Calculated properties

Within PBEsol, ilmenite-type zinc metagermanate (R-3) (biaxial ε∥ = +2.4%, (0001) plane) is found to have a volume of 10.2 Å³/atom. Within r²SCAN, Ca3Ni7Zn2 (R-3m) is found to have an absorption of a small sphere in water (400 to 700 nm) of 23 μm²/μm³ and an absorption of a small sphere in water (700 to 1350 nm) of 4.8 μm²/μm³. Within r²SCAN, the (2-1-12) face of SrSnTeO6 (P312) is found to have a surface energy of 1.08 J/m2. La2Ru2Ge2C (C2/m) was studied in r²SCAN, where its interband ε2 (0.5 eV) equals 43, its interband ε2 (0.75 eV) equals 29, its interband ε2 (1 eV) equals 20, its interband ε2 (1.25 eV) equals 19, its interband ε2 (1.5 eV) equals 19 and its interband ε2 (2 eV) equals 15. La3PdSn3 (C2/m) was studied in r²SCAN, where its mean Bader basin volume (La) equals 25.6 Å³, its mean Bader basin volume (Pd) equals 25.4 Å³ and its mean Bader basin volume (Sn) equals 33.7 Å³. Within HSE06, K2YbCuCl6 (Fm-3m) is found to have a theoretical least direct gap of 1.30 eV. BeCd4S5 (I-4) was studied in r²SCAN, where its theoretical band gap equals 2.04 eV. Experiment gives K2Zn(CN)4 (Fd-3m) a volume of 22.41 Å³/atom (diffraction). Within vdW-DF-cx, K2Zn(CN)4 (Fd-3m) is found to have a volume of 22.5 Å³/atom. Within r²SCAN with spin–orbit coupling, holes in BaCu2GeSeS3 (P1) (remark: The undoped crystal's own electrons and holes change the coefficient by 10 μV/K or more up to 10¹⁸ per cm³ at 900 K, and the second set's often at heavier doping and lower temperature too. Those values hang on the gap, and on giving electrons and holes the same relaxation time. r2SCAN usually makes a gap too narrow. HSE06 gives these bands a gap of 1.60 eV) is found to have a Seebeck coefficient at 900 K (doping 1e+18 per cm³) of 383 μV/K, a Seebeck coefficient at 900 K (doping 1e+19 per cm³) of 397 μV/K, a Seebeck coefficient at 900 K (doping 1e+20 per cm³) of 211 μV/K and a Seebeck coefficient at 900 K (doping 1e+21 per cm³) of 67 μV/K. Within r²SCAN shifted to the HSE06 gap, Cs2PbF4 (I4/mmm) is found to have a refractive index at long wavelengths of 1.62, an electronic permittivity of 2.62, a refractive index at 589 nm of 1.65, a birefringence at long wavelengths of 0.005, a birefringence at 589 nm of 0.010 and a Abbe number of 33. C10H8N14O10 (P-1) was studied in r²SCAN+rVV10, where its electron density of states mass equals 13 m_e, its effective density of conduction states at 300 K equals 1.1e+21 per cm³, its distance to the next conduction band equals 0.02 eV, its hole mass equals 2.3 m_e, its hole density of states mass equals 2.6 m_e and its effective density of valence states at 300 K equals 1e+20 per cm³. The (0001) face of Ba5V3O12F (P63/m) (top layer half a layer of Ba, then 3 O, from the bulk band edges) was studied in r²SCAN, where its surface ionization energy equals 5.71 eV. Within r²SCAN, Cs2CdH4 (Pnma) is found to have an electron density of states mass of 1.5 m_e, an effective density of conduction states at 300 K of 4.4e+19 per cm³, a distance to the next conduction band of 0.00 eV, a hole mass of 2.9 m_e, a hole density of states mass of 7.0 m_e and an effective density of valence states at 300 K of 4.7e+20 per cm³. Within r²SCAN+D3(BJ), Al6WO12 (R-3) is found to have a volume of 9.0 Å³/atom. Within r²SCAN+U, Na3Mn(BO3)(PO4) (P21/m) is found to have a mean Bader charge (Na) of 0.89 e, a mean Bader charge (Mn) of 1.86 e, a mean Bader charge (B) of 2.39 e, a mean Bader charge (P) of 3.87 e and a mean Bader charge (O) of -1.54 e. Experiment gives PtAs2 (Pa-3) a Debye temperature of 325 K (approximate). Within r²SCAN0, platinum diarsenide (Pa-3) is found to have a Debye temperature of 415 K. Tl2GeCl4F2 (C2/m) was studied in r²SCAN+rVV10, where its electron mass (along b) equals 0.69 m_e, its electron mass (at 6° from a) equals 1.3 m_e and its electron mass (at 6° from the normal to the ab plane) equals 5.8 m_e. O on Se's site in wurtzite BeSe (P63mc) (in the growth that favours it most) was studied in r²SCAN with HSE06 band edges, where its formation energy with Fermi level at valence band top (charge 0) equals 2.15 eV, its formation energy with Fermi level at valence band top (charge -1) equals 5.68 eV and its formation energy with Fermi level at valence band top (charge -2) equals 8.62 eV. I vacancy in Mg8B5N10I (Imma) (in the growth that favours it most) was studied in r²SCAN with HSE06 band edges, where its formation energy with Fermi level in mid gap equals 0.90 eV. Within HSE06, Ga replacing Si complexed with Sc replacing Si (Ga_{Si}–Sc_{Si}) in 4H-carborundum (remark: another spin is within 0.1 eV) is found to have a net spin moment (charge 0) of 0 μB. Within r²SCAN+D3(BJ), a 2D sheet of TeAsI (P21/m) (2 ML) is found to have a cleavage energy of 0.27 J/m2. TlTcH2Cl8 (C2/m) was studied in HSE06, where its theoretical least direct gap equals 0.79 eV. non-crystalline Si18.6La10.5Hf6O64.9 was studied in r²SCAN+rVV10 (remark: a learned potential made the glass), where its electronic dielectric constant equals 3.11 and its static dielectric constant equals 12.2. Ag3AsSe4 (I-42m) was studied in r²SCANh, where its formation energy equals -0.13 eV/atom.